r2SCAN+D4 predicts that Mg6SeS5 [#189] has a mean electronic relative permittivity of 5.077, a long-wavelength refractive index (mean over directions) of 2.253 and a birefringence (extraordinary less ordinary index) of 0.003.
r2SCAN predicts that pentlandite FeCo8S8 has a states at the Fermi level per eV per atom of its element (Co 3d) of 0.57, a states at the Fermi level per eV per atom of its element (Fe 3d) of 0.072 and a states at the Fermi level per eV per atom of its element (S 3p) of 0.095.
r2SCAN+U gives Pb2CuP2O8 [#12] a mean spins with what they induce (Cu) of 1 μB.
HSE06 + SOC predicts that MgS0.9375Te0.0625/ZnS0.625Se0.375 on GaAs(001) has an electron barrier from the first layer into the second of -0.416 eV, a hole barrier from the first layer into the second of -0.570 eV, a computed first layer's gap of 3.631 eV and a computed second layer's gap of 2.644 eV.
r2SCAN predicts that In5RhDy [#123] has a unscreened plasma energy of free electrons of 4.94 eV, a least unscreened plasma energy over polarisations of 4.18 eV, a lowest plasmon of 12.39 eV, a plasmonic quality −ε1/ε2 at 633 nm of 0.04, a sunlight absorbed by an opaque piece of 39 % and a daylight through a 10 nm film of 18 %.
PBEsol predicts that Mn2PbF6 [#162] has a volume of 15.3 Å³ per atom.
r2SCAN predicts that Al2Ca2O5 [#69] (at T = 600 K) has a frequency below which heat is carried (50%) of 90 cm-1 and a frequency below which heat is carried (90%) of 570 cm-1.
r2SCAN+rVV10 gives amorphous Ti0.74Nb0.2Bi0.06O2.07 (remark: a learned potential made the glass) a harmonic heat capacity (500 K) of 0.676 J/(g K) and a harmonic heat capacity (600 K) of 0.701 J/(g K).
DSH predicts that In2ScYN4 [#166] (external pressure of 15 GPa) has a computed band gap of 3.42 eV.
r2SCAN+U gives CuMgMn3O8 [Cm] a field gradient Vzz (Cu) of -18.6 ×10²¹ V/m², a field gradient's asymmetry (Cu) of 0.22, a quadrupole coupling size (Cu) of 99.1 MHz, a highest NQR line (Cu) of 49.9 MHz, a field gradient Vzz (Mg) of -0.41 ×10²¹ V/m² and a field gradient's asymmetry (Mg) of 0.21.
r2SCAN+rVV10 shifted to the HSE06 gap predicts that SbSe2 [#12] has a refractive index at long wavelengths of 3.53, an electronic permittivity of 12.5, a refractive index at 589 nm of 4.40, a birefringence at long wavelengths of 0.715, a birefringence at 589 nm of 1.427 and an onset of direct absorption at 1 per μm of 1.35 eV.
LDA predicts that ZnAl2O4 spinel [Fd-3m] (-0.75% uniaxial strain along [110]) has a volume of 9.2 Å³ per atom. In the lab, unstrained ZnAl2O4 (Fd-3m) shows a volume of 9.44 Å³/atom (diffraction).
r2SCAN+U gives SrTi3B4O12 [#5] a mean Bader charge (Sr) of 1.67 e, a mean Bader charge (Ti) of 2.24 e, a mean Bader charge (B) of 2.42 e and a mean Bader charge (O) of -1.51 e.
r2SCAN predicts that AgPt4Sr2Si3 [#115] has a reflectance (450 nm) of 47 %, a reflectance (550 nm) of 52 %, a reflectance (633 nm) of 59 % and a reflectance (650 nm) of 60 %.
r2SCAN gives AgPd3Sr4 [#25] an interband ε2 (3 eV) of 6.8 and an interband ε2 (5 eV) of 3.1.
MVS predicts that Au substituting for Mo in alpha-MoO3 [Pnma] (12.5% Au) has a net spin moment of the cell of 1.022 μB and a largest spin moment on one atom of 0.809 μB.
r2SCAN predicts that the (001) Al2ZnGeAs4 surface [#111] has a surface energy of 0.92 J/m².
r2SCAN gives Ca5VN5 [Pbcm] a highest phonon frequency of 820 cm-1, a highest longitudinal phonon frequency at gamma of 820 cm-1, a mean phonon frequency of 332 cm-1, a Debye temperature of the mean phonon frequency of 637 K, a widest phonon gap of 90 cm-1 and a zero point energy of 61.7 meV/atom.
r2SCAN gives Ag5Ga4Sn [C2/m] an interband ε2 (0.5 eV) of 176, an interband ε2 (0.75 eV) of 123, an interband ε2 (1 eV) of 78, an interband ε2 (1.25 eV) of 52, an interband ε2 (1.5 eV) of 36 and an interband ε2 (2 eV) of 17.
r2SCAN+rVV10 predicts that SnHPO3 [Cc] (at 300 K) has a median speed (heat carriers along the worst direction) of 1.2 km/s and a median lifetime (heat carriers along the worst direction) of 10 ps.
r2SCAN gives Bi14WO24 [P1] an electron density of states mass of 1.6 m_e, an effective density of conduction states at 300 K of 4.9e+19 per cm³, a distance to the next conduction band of 0.20 eV, a hole mass of 5.9 m_e, a hole density of states mass of 6.5 m_e and an effective density of valence states at 300 K of 4.2e+20 per cm³.
r2SCAN+U predicts that MgFeV(P2O7)2 [P1] has an effective density of valence states at 300 K of 6.7e+20 per cm³, a distance to the next valence band of its spin of 0.08 eV and a distance to the valence top of the other spin of 1.67 eV.
r2SCAN gives Al2Mn [#123] (lattice parameters set to MnGa2 values) a net magnetic moment of 0.62 μB per atom.
r2SCAN gives RhNiZrHf [#216] a states at Fermi level with spin-orbit coupling of 0.87 per eV per atom and a cohesive energy with spin-orbit coupling of 5.94 eV/atom.